First-principles data

SrPt2Al (R-3m); r²SCAN; volume 19.1 Å³ per atom
FeCu2Ga4 (I4/mmm, #139); HSE; volume 14.1 Å³ per atom
Fe3ReO8 (P1, #1); HSE; volume 16.7 Å³ per atom
ordered In0.8Al0.2As0.6Sb0.4 (Cm, #8); PET-MAD-S 1.6 (machine-learned potential); volume 29.6 Å³ per atom
Na2TiCrSe4 (P2/m, #10); r²SCAN; volume 21.1 Å³ per atom
MgAl2GeO6 (R3, #146); HSE; volume 9.0 Å³ per atom
W2TiCuAl8 (P312, #149); GGA-PBEsol; volume 15.0 Å³ per atom
Rb2IrBr4F2 (I4/mmm, #139); r2SCAN+rVV10; volume 27.7 Å³ per atom
Ag4Bi2O5 (Pnna, #52); r²SCAN; volume 16.5 Å³ per atom [experimental value: volume = 16.22 Å³/atom (diffraction)]
Rh2GeAs (Pmc2_1, #26); r²SCAN; volume 15.3 Å³ per atom
Sm3CuGeS7 (P6_3, #173); r²SCAN; volume 21.3 Å³ per atom
NiCr2Se4 (C2/m, #12); r²SCAN; volume 18.8 Å³ per atom
Ba2LuInSe5 (Cmc2_1, #36); r2SCAN+rVV10; volume 29.3 Å³ per atom
KBePaS4 (P2_1/m, #11); r²SCAN; volume 23.0 Å³ per atom
Co47Ga16Sb (Fmm2, #42); r²SCAN; volume 11.6 Å³ per atom
Sc5PdSi4 (P4/mmm, #123); r²SCAN; volume 17.9 Å³ per atom
Ti3GeO8 (C222, #21); r²SCAN; volume 11.2 Å³ per atom
Cs2LiAlCl6 (Fm-3m, #225), biaxial ε_∥ = +0.75%, (111) plane; GGA-PBEsol; volume 25.1 Å³ per atom
W15Te6Se10S14 (Cm, #8); HSE06+D3; volume 18.9 Å³ per atom
NiRhAu2 (P4mm, #99); r²SCAN; volume 15.0 Å³ per atom
LaY2Sb3 (Immm, #71); r2SCAN+rVV10; volume 31.3 Å³ per atom
Cr5Al (Cmmm, #65); r²SCAN; volume 13.3 Å³ per atom
RuNi2Si3 (P4/mmm, #123); HSE; volume 11.4 Å³ per atom
NbP6O12 (R-3, #148); SevenNet-l3i5 (machine-learned potential); volume 19.9 Å³ per atom
Sc3GaC (P63/mmc); MACE-MPA-0 (machine-learned potential); volume 18.0 Å³ per atom
CrPt2Cd (P4/mmm, #123); BEEF-vdW; volume 16.3 Å³ per atom
Cr2AlSi3 (P4mm, #99); r²SCAN; volume 12.1 Å³ per atom
RbLi2SbBr6 (R-3, #148), biaxial ε_∥ = -0.8%, (0001) plane; DFT-LDA; volume 31.0 Å³ per atom
PtPd2Cu6 (C2/m); GGA-PBEsol; volume 12.6 Å³ per atom
LaAlO3 (P-1); r²SCAN; volume 15.2 Å³ per atom [experimental value: LaAlO3 (Pm-3m): volume = 11.11 Å³/atom (diffraction)]
ScPt5In2 (I4/mmm), -1.5% biaxial strain in the (001) plane; PET-OMAD-S (machine-learned potential); volume 16.2 Å³ per atom
CoTiO3 (R-3); BLYP; volume 10.7 Å³ per atom [experimental value: volume = 10.31 Å³/atom (diffraction)]